* Na3GaAl2F12 (C2): r²SCAN volume per atom 13.5 A^3/atom
* Ca2BiF7 (Imm2): HSE volume per atom 13.1 A^3/atom
* α-CaF2: PBEsol+D3 volume per atom 13.2 A^3/atom; vs lab value: volume 13.58 Å³/atom (diffraction)
* Si2B3O4N3 (Cmm2), spin polarisation off: r²SCAN volume per atom 14.1 A^3/atom
* Al (Fm-3m): GGA-PBEsol volume per atom 16.2 A^3/atom; vs lab value: volume 16.60 Å³/atom (diffraction)
* TaW7 (Im-3m): PET-OMAD-S (machine-learned potential) volume per atom 15.9 A^3/atom
* AuGaO2 (P63/mmc): GGA-PBEsol volume per atom 12.0 A^3/atom
* collapsed tetragonal CaFe2As2 (I4/mmm): GGA-PBEsol volume per atom 15.8 A^3/atom
* LiPt6B (R-3): r²SCAN volume per atom 14.2 A^3/atom
* zinc-blende InSb (F-43m): GGA-PBEsol volume per atom 34.7 A^3/atom; vs lab value: volume 33.98 Å³/atom (diffraction)
* K2Ta2WO9 (P31m): r²SCAN volume per atom 13.3 A^3/atom
* Lu3Ni4Ir2B3 (C2): r²SCAN volume per atom 13.6 A^3/atom
* rock-salt CaS (Fm-3m): rev-vdW-DF2 volume per atom 22.9 A^3/atom; vs lab value: volume 23.03 Å³/atom (diffraction)
* Y2C (R-3m), at 3 GPa: GGA-PBE volume per atom 22.0 A^3/atom; vs lab value: Y2C (R-3m) at ambient pressure: volume 22.71 Å³/atom (diffraction)
* TmMn6Ga2Sn4 (P6/mmm): r²SCAN volume per atom 18.0 A^3/atom
* UPt2Ge2 (P4/nmm): GGA-PBEsol volume per atom 18.1 A^3/atom
* CuAu-type InGaP2, -1.5% equibiaxial strain in (001): PET-OMat-S+D3(BJ) (machine-learned potential) volume per atom 22.4 A^3/atom
* LiRuAs (P4/nmm): GGA-PBE volume per atom 16.6 A^3/atom
* scheelite-type YAsO4 (I41/a): r²SCAN volume per atom 11.7 A^3/atom; vs lab value: YAsO4 (I41/amd): volume 12.40 Å³/atom (diffraction)
* Hf2TaN2 (R3m): r²SCAN volume per atom 13.2 A^3/atom
* FePd10Al (P3m1): r²SCAN volume per atom 14.6 A^3/atom
* SrCa2SbN (P4/mmm): r²SCAN volume per atom 24.5 A^3/atom
* B3 AlP: GGA-PBEsol volume per atom 20.5 A^3/atom
* UMnSbN (P4/nmm): r²SCAN volume per atom 19.6 A^3/atom
* CaOsB (P4/nmm): GGA-PBEsol volume per atom 21.1 A^3/atom
* Rb4AgPbBi2 (Pma2): r2SCAN+rVV10 volume per atom 40.9 A^3/atom
* Hg3AsSe4Br (P63mc): r2SCAN+rVV10 volume per atom 27.4 A^3/atom
* rock-salt YAs, -3% equibiaxial strain in (001): r²SCAN volume per atom 23.5 A^3/atom; vs lab value: unstrained YAs (Fm-3m): volume 24.21 Å³/atom (diffraction)
* NaSbP2Se6 (P21): r2SCAN+rVV10 volume per atom 25.5 A^3/atom
* CrSeBr (P42/mmc): r²SCAN volume per atom 23.7 A^3/atom
* 4H-ZnS (P63mc), started as P63mc: PET-MAD-S 1.6 (machine-learned potential) volume per atom 19.6 A^3/atom; vs lab value: volume 19.81 Å³/atom (4-layer polytype, diffraction)
* Sb2TeSe (P3m1), +2% equibiaxial strain in (0001): PBE+D3(BJ) volume per atom 29.3 A^3/atom